First-principles data

With HSE06 + SOC, we obtain for positive charge carriers (holes) in Li$_5$NBr$_2$ [#71] (remark: The holes are so heavy that they may hop rather than move in bands, which the calculation assumes) a thermoelectric power (TEP) at 300 K with doping of 1e+18 per cubic centimetre of 815 μV/K, a thermoelectric power (TEP) at 300 K with doping of 1e+19 per cubic centimetre of 617 μV/K, a thermoelectric power (TEP) at 300 K with doping of 1e+20 per cubic centimetre of 418 μV/K and a thermoelectric power (TEP) at 300 K with doping of 1e+21 per cubic centimetre of 219 μV/K. With r2SCAN, we obtain for the 119Sn Mössbauer resonance in ordered La$_2$Sn$_{0.5}$Si$_{0.5}$ [#11] a tin isomer shift referenced to SnO$_2$ or CaSnO$_3$ of 1.84 mm/s. Calculations on W$_2$MoSe$_6$ [#187] with r²SCAN shifted to the HSE06 gap + SOC yield an index of refraction at 589 nm for light polarized perpendicular to the c-axis of 4.54 and a refractive index n in the crystallographic c direction at λ = 589 nm of 3.21. With r²SCAN+U, we obtain for Cs$_3$MoF$_7$ [#127] a hole effective mass along c of 31 m0. With r²SCAN+rVV10 with HSE06 band edges, we obtain for Cmcm CaTi2O4(001) on Fm-3m Ar(110) (remark: this method failed a lab check: a barrier's change between two metals on one substrate) a barrier height Φ$_{Bn}$ of 1.87 eV and a barrier height Φ$_{Bp}$ of 8.55 eV. With r2SCAN, we obtain for YSi on Si(001) an areal energy density of the interface of 0.92 J/m². Calculations on SrAgScSe$_3$ [#12] with HSE06 yield a calculated smallest direct band-gap energy E$_g$,dir of 1.27 eV and a bandgap calculated with spin–orbit coupling (SOC) of 1.17 eV. Calculations on Sr$_2$Zn$_3$As$_2$O$_2$ [#139] with HSE06 yield a calculated electronic band gap of 1.5 eV. With r²SCAN with HSE06 band edges, we obtain for a vacant hydrogen site in Cs$_3$ZnH$_5$ [#140] (site 4c at 0 0 0) (remark: further charges may be stable) a ZPL energy for hole capture by the 0 charge state of 2.38 eV, a Franck–Condon shift for hole capture at charge 0 of 0.51 eV, an average vibrational quantum for hole capture by a center of charge 0 of 67 meV, a classical hole capture barrier (q = 0) of 1.73 eV, a free-to-bound emission peak (radiative hole capture, initial q = 0) of 1.87 eV and a FWHM at 300 K of the luminescence from hole capture by a centre of charge 0 of 0.47 eV. Calculations on In$_3$Al$_2$P$_2$Sb$_3$ [#160] (+1.2% uniaxial strain along [1-100]) with SOGGA yield an elastic strain energy of 0.673 meV per atom and an axial stress under uniaxial loading (tensile positive) of 0.756 GPa. Calculations on HfPd$_2$In [#123] with PBEsol yield an elastic modulus C$_{33}$ of 192.9 GPa, an elastic modulus C$_{44}$ of 58.30 GPa, a Voigt-Reuss-Hill Poisson ratio ν$_{VRH}$ of 0.404, a speed of sound (longitudinal, polycrystalline) of 4.045 km s⁻¹, a v$_t$ (polycrystal) of 1.621 km s⁻¹ and a θ$_D$ from the mean sound velocity of 211.4 K. In the lab, HfPd2In (Heusler, Fm-3m) shows a Debye temperature of 243 K (ceramic, calorimetric, specific heat). With r2SCAN, we obtain for Mg$_4$TaN$_4$ [#2] a heat of formation of -1.1 eV/atom. With PBEsol, we obtain for LaRu2GeAs [I4mm] a N(E) within ~0.2 eV of E$_F$ of 0.456 states/eV per atom, a G$_H$ of 76.22 GPa, an aggregate Young's modulus Y (VRH) of 192.7 GPa, an elastic modulus C$_{11}$ of 248.1 GPa, an elastic modulus C$_{12}$ of 110.0 GPa and an elastic modulus C$_{13}$ of 86.15 GPa. Calculations on CaPbHf2O6 [Imm2] with BLYP yield a conduction-band effective mass of 0.54 m0. Calculations on CaZn3Ge [I4mm] with PET-OMat-S (machine-learned potential) yield a lowest zone-centre optic mode frequency (negative when imaginary) of 85.85 cm⁻¹. With r²SCAN+U, we obtain for Ba$_2$Co$_2$ClF$_7$ [#11] (at 300 K) a lattice thermal conductivity κ$_L$ of 1.2 W/mK, a lattice contribution to thermal conductivity in the isotopically pure limit of 1.2 W/mK, a lattice thermal conductivity of a polycrystal with 100 nm grains of 1.1 W/mK, a thermal diffusivity of the lattice of 0.50 mm²/s, a heat capacity at constant volume (C$_v$) of 2.35 MJ/(m³ K) and a heat-capacity-weighted anharmonic phonon linewidth as a percentage of frequency of 7.6. With r²SCAN+rVV10 with HSE06 band edges, we obtain for a magnesium dopant on a bismuth site in rhombohedral BiI$_3$ [#148] (remark: further charges may be stable) a no. of unpaired e⁻ (charge 0) of 1 and a no. of unpaired e⁻ (charge -1) of 0.00. With r²SCAN+U, we obtain for Cu2MoO5 [I41/a] a calculated smallest direct band-gap energy E$_g$,dir of 1.13 eV. Calculations on AlTi2O5 [Cmcm] with PBEsol+U yield a high-frequency dielectric constant ε$_∞$ of 4.66, an ionic part of the relative permittivity of 10.3, a refraction index of 2.16, a Δn of 0.023, a normal-incidence reflectance below the band gap of 0.135 and an α$_{el}$ of 11.6 Å³ per formula unit. With r2SCAN, we obtain for K$_2$IF$_7$ [#15] an electron occupation of the 3p subshell per potassium atom of 6.0, a band center ε_3p − E$_{VBM}$ of occupied K states of -10.59 eV, an electron occupation of the 5p subshell per iodine atom of 1.8, a band center ε_5p − E$_{VBM}$ of occupied I states of -6.32 eV, an electron occupation of the 2p subshell per fluorine atom of 5.6 and a band center ε_2p − E$_{VBM}$ of occupied F states of -2.80 eV. With r²SCAN with HSE06 band edges, we obtain for a germanium-on-tellurium antisite in MgGeTeO$_6$ [#163] (remark: further charges may be stable) a no. of unpaired e⁻ (charge 0) of 2, a no. of unpaired e⁻ (charge -1) of 1 and a no. of unpaired e⁻ (charge -2) of 0.00. With HSE06+D3, we obtain for Mg$_4$BrClI$_6$ [#8] a mean interatomic distance between bromine and its 3 nearest neighbouring atoms of 2.723 Å and a mean interatomic distance between chlorine and its 3 nearest neighbouring atoms of 2.584 Å. With r2SCAN, we obtain for La$_5$ZnAl$_4$ [#123] a width of the hyperbolic frequency range of 0.00 eV and an average interband contribution to Im(ε) in the 800–2500 nm range of 34. Calculations on the (111) facet of C$_4$H$_{14}$MnN$_8$O$_6$ [#2] (H (out of CH$_3$N) termination above O, half a layer of H, half a layer of H, half a layer of H, O, N, CH$_2$N (out of CH$_3$N) and CH, from the bulk band edges) with HSE06 yield a VBM depth below vacuum of 5.2 eV.